Calculated properties

We ran DFT-PBEsol on tetragonal MgO (space group P42/mnm) (remark: without LO-TO splitting) and found that its highest Γ-point phonon frequency is 608 1/cm. Experiment gives MgO (rocksalt, Fm-3m) a highest zone-centre phonon of 401 cm⁻¹ (powder, IR absorption).

When trigonal MgCd5S2Te4 (space group P3m1) (under an applied pressure of 6 GPa) is calculated with hybrid DFT (HSE06) (remark: without LO-TO splitting), the highest Γ-point phonon frequency is 412 1/cm.

When hexagonal RuRh (space group P-6m2) is calculated with PET-OMAD-S (machine-learned potential) (remark: without LO-TO splitting), the highest Γ-point phonon frequency is 250 1/cm.

When LaGa2 (space group P6/mmm) (+2% uniaxial strain along [1-100]) is calculated with DFT-PBEsol (remark: without LO-TO splitting), the highest Γ-point phonon frequency is 242 1/cm.

We ran DFT-PBEsol on rhombohedral GaAl2B2Sb5 (space group R3m) (remark: without LO-TO splitting) and found that its highest Γ-point phonon frequency is 564 1/cm.

We ran r2SCAN+U on orthorhombic Ba2CuO3 (space group Immm) (remark: without LO-TO splitting) and found that its highest Γ-point phonon frequency is 441 1/cm.

We ran DFT (r2SCAN) on cubic ZnNiCr4S8 (space group F-43m) (remark: has imaginary modes; without LO-TO splitting) and found that its highest Γ-point phonon frequency is 391 1/cm.

When monoclinic RhAgRu6 (space group P2/m) is calculated with DFT-PBEsol (remark: without LO-TO splitting), the highest Γ-point phonon frequency is 263 1/cm.

When triclinic MnSnF6 (space group P-1) is calculated with DFT (r2SCAN) (remark: not the ground state; without LO-TO splitting), the highest Γ-point phonon frequency is 589 1/cm.

We ran DFT (r2SCAN) on D022 TaAl3 (remark: without LO-TO splitting) and found that its highest Γ-point phonon frequency is 368 1/cm.

When cubic Cu3SbS4 (space group P-43m) (+1.2% axial strain in the [111] direction) is calculated with DFT-PBEsol (remark: without LO-TO splitting), the highest Γ-point phonon frequency is 310 1/cm. In experiments on Cu3SbS4 (I-42m), the highest zone-centre phonon is 344 cm⁻¹ (film, Raman).

We ran vdW-DF2 on tetragonal V2Ir3Sn (space group P4/mmm) (remark: without LO-TO splitting) and found that its highest Γ-point phonon frequency is 258 1/cm.

We ran PET-OMAD-S (machine-learned potential) on tetragonal ordered Ta0.8Nb0.2W (space group P4/mmm) (remark: without LO-TO splitting) and found that its highest Γ-point phonon frequency is 224 1/cm.

When triclinic Cs2CaPu3O12 (space group P-1) is calculated with DFT (r2SCAN) (remark: has imaginary modes; without LO-TO splitting), the highest Γ-point phonon frequency is 753 1/cm.

We ran r2SCAN+rVV10 on tetragonal Ba8Sb4H2O (space group I4/mmm) (remark: has imaginary modes; without LO-TO splitting) and found that its highest Γ-point phonon frequency is 879 1/cm.

When tetragonal Zr4WCr (space group P4/mmm) (in the Ta4WCr lattice) is calculated with DFT-PBEsol (remark: without LO-TO splitting), the highest Γ-point phonon frequency is 246 1/cm.